Q: What does r²SCAN give for Fe13Ti7O30 in P1?
A: The magnetic moment per atom is 0.1 μ_B/atom.

Task: estimate the r2SCAN+rVV10 result for nickel cobalt telluride (NiCoTe2) in Ibam, orthorhombic.
Answer: D(EF) with spin-orbit interaction 0.56 per eV per atom

Task: estimate the r²SCAN result for nickel silicide (Ni5Si2) in C2/c, monoclinic.
Answer: ρλ along the worst axis 18.0 ×10⁻¹⁶ Ω m²

Q: What does r2SCAN+rVV10 give for Ag3PS4 in Pmn21, orthorhombic?
A: The atomic volume is 21 A^3/atom.
In the lab, Ag3PS4 (Pmn21) shows a volume of 21.32 Å³/atom (diffraction).

Q: What does r²SCAN give for LiCd4Ge5O14(OH) in P-1, triclinic?
A: The atomic volume is 13 A^3/atom.

Q: What does r²SCAN give for americium nitride (AmN) in Fm-3m, cubic?
A: The orbital-resolved DOS at EF for Am 6d (eV⁻¹ per Am atom) is 0.21, the orbital-resolved DOS at EF for Am 5f (eV⁻¹ per Am atom) is 1.61 and the orbital-resolved DOS at EF for N 2p (eV⁻¹ per N atom) is 0.18.

Task: estimate the HSE06 result for barium cobalt niobium oxide (Ba4Co3NbO12) in P1, triclinic.
Answer: calculated smallest direct band-gap energy Eg,dir 2.51 eV

Q: What does G₀W₀@r2SCAN give for Pb3(BO3)2 in C2/m?
A: The calculated G₀W₀ quasiparticle band gap is 4.41 eV.

Q: What does HSE06 give for Li in an interstitial position (Li_i) in monoclinic HfO2 (remark: some electrons of Li_i(-1) may be the host's own; shallow levels aren't counted)?
A: The most negative stable charge state is -1 e.

Task: estimate the r²SCAN result for lanthanum yttrium scandium oxide (LaY3Sc4O12) in Pm, monoclinic (remark: signs depend on the cell's orientation).
Answer: linear electro-optic coefficient r11 -0.28 pm/V, linear electro-optic coefficient r51 -0.18 pm/V, linear electro-optic coefficient r53 0.13 pm/V and linear electro-optic coefficient r31 0.09 pm/V

Q: What does r²SCAN give for Sr3V2O3S4 in P63, hexagonal?
A: The formation energy per atom is -2.4 eV per atom.

Q: What does r2SCAN+rVV10 give for the (012) face of alpha-BaCu2S2?
A: The surface energy is 0.8 J/m².

Q: What does r²SCAN give for 193Ir Mössbauer spectroscopy of intermetallic Cr5RhIr6 in Immm, orthorhombic?
A: The average isomer shift relative to Ir metal is 1.04 mm/s.

Q: What does r²SCAN give for Nb4SiSb2 in I4/mcm?
A: The interband contribution to ε2 at 0.5 eV is 37, the interband contribution to ε2 at 0.75 eV is 30, the interband contribution to ε2 at 1 eV is 25, the interband contribution to ε2 at 1.25 eV is 23, the interband contribution to ε2 at 1.5 eV is 27 and the interband contribution to ε2 at 2 eV is 23.

Task: estimate the r2SCAN+rVV10 result for rubidium indium tin chloride (RbInSn2Cl6) in C2/c, monoclinic.
Answer: calculated smallest direct band-gap energy Eg,dir 2.60 eV and calculated Eg (with SOC) 2.56 eV

Q: What does LDA give for the (10-10) face of intermetallic BaPdAg2Ga4 in R-3m, rhombohedral (film 6.3 angstroms in thickness)?
A: The electronic density of states near the Fermi level (within about 0.2 eV) is 0.410 states/eV per atom.